{"formula": "AlB2-type HfB2", "sg": "P6/mmm", "xc": "GGA-PBEsol", "lowest ω_opt(Γ) (< 0 if imaginary) [cm⁻¹]": 452.0, "α_V/3 (300 K) [×10⁻⁶ K⁻¹]": 4.698, "linear thermal expansivity normal to the c-axis at 300 K [×10⁻⁶ K⁻¹]": 4.063, "linear thermal expansivity along c at 300 K [×10⁻⁶ K⁻¹]": 5.969, "mode-averaged Grüneisen parameter at T = 300 K": 1.369, "heat capacity at constant pressure (300 K) [J/(mol K)]": 48.30, "experiment": "linear thermal expansion coefficient = 6.6 10⁻⁶/K (mean coefficient, dilatometry), linear thermal expansion coefficient = 5.2 10⁻⁶/K (in the basal plane, 300 K, high-temperature X-ray powder diffraction), linear thermal expansion coefficient = 6 10⁻⁶/K (along c, 300 K, high-temperature X-ray powder diffraction), heat capacity = 49.44 J/(mol K) (295.76 K, zone-refined sample)"}
{"formula": "In3P2As", "sg": "I-4m2, tetragonal", "xc": "PET-OMAD-S (machine-learned potential)", "lowest ω_opt(Γ) (< 0 if imaginary) [cm⁻¹]": 55.14, "α_V/3 (300 K) [×10⁻⁶ K⁻¹]": 5.041, "mode-averaged Grüneisen parameter at T = 300 K": 0.639, "heat capacity at constant pressure (300 K) [J/(mol K)]": 138.60, "S at 298.15 K [J/(mol K)]": 207.06}